Simulation summary

compound, space group, system, method, remark, result, experimental value
Ag3TaS4, Pmn21, -, DFT-HSE06, -, "maximum phonon frequency ω_max at Γ (HSE06, no NAC) 433 cm⁻¹; maximum IR mode intensity calculated with HSE06 732 km/mol per formula unit; volume-normalised total infrared band strength at the HSE06 level 11.35 km/mol per Å³; HSE06 intensity of the strongest IR band as a share of the total IR intensity 34 %; HSE06 frequency of the most intense IR mode 393 cm⁻¹", -
SrAu2O2, I41/amd, -, r2SCAN+D3(BJ)-ATM, -, "mean high-frequency relative permittivity 6.222; n_avg (long-wavelength limit, mean over directions) 2.494", -
YVO4, I41/amd, temperature: 300, DFT-r2SCAN, -, "lattice contribution to the thermal conductivity at 300 K, maximized over direction (Boltzmann equation, r2SCAN functional) 11.40 W m-1 K-1; κ_L (avg., isotopically pure, 300 K, r2SCAN-BTE) 9.24 W m-1 K-1; proportion of heat-carrying phonon scattering due to four-phonon interactions in an r2SCAN BTE calculation at 300 K 8.0 %; phonon MFP at 50% of cumulative κ_L at 300 K from the Boltzmann transport equation with r2SCAN 22.9 nm; aa component of the lattice thermal conductivity tensor at 300 K (BTE with r2SCAN force constants) 8.14 W m-1 K-1; κ_L along b at 300 K (r2SCAN, phonon BTE) 8.14 W m-1 K-1", "thermal conductivity = 8.9 W/(m K) (in the basal plane, 295 K, quasi-one-dimensional flash method)"
Au4Bi, Imma, -, DFT-r2SCAN, -, average Bader charge of Au -0.19 e; average Bader charge of Bi 0.77 e, -
ordered Sn0.125Ge0.875, P3m1, -, DFT-PBEsol, without LO-TO splitting, highest-frequency Γ mode without LO–TO splitting 276 cm⁻¹, "Sn0.125Ge0.875 (alloy, diamond cubic, biaxially strained, Fd-3m): highest zone-centre phonon = 291.1 cm⁻¹ (film, 300 K, Raman spectroscopy)"
FeIrAl2, Fm-3m, -, DFT-r2SCAN, -, formation enthalpy -0.6 eV/atom, -
MnTeSe4, C2/m, evaluated at temperature T = 600 K, r2SCAN+rVV10, -, median free path ℓ of the phonons that carry heat 14 nm; median group velocity of heat-carrying phonons 2.0 km s⁻¹; median relaxation time τ of the heat carriers 5.6 ps, -
BaLaAgTe2Se, Cmcm, -, DFT-r2SCAN, -, r2SCAN gap without SOC 1.39 eV, -
AlS, C2/m, -, r2SCAN+rVV10, -, convex hull distance ΔE_hull 99 meV per atom; cohesive energy of the solid 4.36 eV/atom; mass density 2.19 g cm⁻³, -
Tl2ZrS3, P21/m, -, r2SCAN+rVV10 shifted to the HSE06 gap, -, long-wavelength index of refraction 2.93; high-frequency relative permittivity 8.59; refractive index at 589 nm 3.35; birefringence in the long-wavelength limit 0.064; Δn(589 nm) 0.089; optical absorption edge at 1 μm⁻¹ (direct transitions only) 1.86 eV, -
La2PdPt3Sb4, P-4m2, -, DFT-r2SCAN, -, V/N 23 Å^3/atom, -
Ca2GeAs2, Cmc21, -, DFT-r2SCAN, -, convex hull distance ΔE_hull 91 meV per atom; cohesive energy of the solid 3.70 eV/atom; mass density 4.13 g cm⁻³, -
a-Zr0.4La0.38Ba0.15Ge0.07O1.66, -, -, r2SCAN+rVV10, a learned potential made the glass, "constant-volume specific heat (harmonic approximation, 100 K) 0.180 J g⁻¹ K⁻¹; constant-volume specific heat (harmonic approximation, 150 K) 0.257 J g⁻¹ K⁻¹; constant-volume specific heat (harmonic approximation, 200 K) 0.313 J g⁻¹ K⁻¹; constant-volume specific heat (harmonic approximation, 250 K) 0.352 J g⁻¹ K⁻¹; constant-volume specific heat (harmonic approximation, 300 K) 0.379 J g⁻¹ K⁻¹; constant-volume specific heat (harmonic approximation, 400 K) 0.413 J g⁻¹ K⁻¹", -
La3CoInS7, P63, "(10-10)-oriented surface, outermost layer S, subsurface S and La", DFT-r2SCAN, -, outward displacement of the outermost S atoms relative to the slab centre -0.38 angstrom, -
Mo3B2, P4/mbm, -, DFT-r2SCAN, -, magnetic moment 0.0 Bohr magnetons per atom, -
Y3Ga2, P4/mbm, -, DFT-r2SCAN, -, DOS at E_F 0.77 per eV per atom, -
V2P5O16, P2/c, -, DFT-r2SCAN, -, shortest P–O bond length 1.49 angstrom; shortest V–O bond length 1.88 angstrom, -
Zr3CuGa3, C2/m, -, DFT-r2SCAN, -, Zr 4d contribution to N(E_F) in states per eV per Zr atom 0.94; Cu 3d contribution to N(E_F) in states per eV per Cu atom 0.14; Ga 4s contribution to N(E_F) in states per eV per Ga atom 0.009; Ga 4p contribution to N(E_F) in states per eV per Ga atom 0.18, -
Ti4PdZn5, P4/mmm, -, DFT-r2SCAN, -, Drude plasma energy ħΩ_p 2.29 eV; rms band velocity at the Fermi level 2.76 ×10⁵ m/s; λ × ρ_0 27.2 ×10⁻¹⁶ Ω m²; minimum plasma frequency 1.21 eV; largest principal plasma frequency 2.66 eV; resistivity scaling figure of merit ρλ for the best axis 20.5 ×10⁻¹⁶ Ω m², -
rutile NbO2, -, (101)-oriented surface, DFT-r2SCAN, -, surface energy per unit area 1.1 J/m2, -
Mg6In2Al, C2/c, -, DFT-r2SCAN, -, average Bader charge of Mg 1.27 e; average Bader charge of In -2.37 e; average Bader charge of Al -2.88 e, -
La2Ti2O7, P21, n-type carriers, r2SCAN with spin–orbit coupling, -, highest power factor normalised by the relaxation time at 300 K with a Seebeck coefficient of magnitude no less than 100 microvolts per K 4.9 ×10¹⁰ W/(m K² s), -
AgF3, Pnma, at 300 K, DFT-r2SCAN, -, "single-grain lattice thermal conductivity κ_l (a axis, 100 nm grain) 4.2 W m-1 K-1; grain-interior phonon thermal conductivity parallel to b at 100 nm grain size 3.6 W m-1 K-1; intragrain lattice thermal conductivity along c for a grain size of 100 nm 3.5 W m-1 K-1", -
KTbP4O12, P21, -, DFT-r2SCAN, -, elastic stiffness C44 32.4 GPa; elastic stiffness C55 55.4 GPa; elastic stiffness C66 43.9 GPa; elastic stiffness C15 -8.7 GPa; elastic stiffness C25 -13.4 GPa; elastic stiffness C35 2.4 GPa, -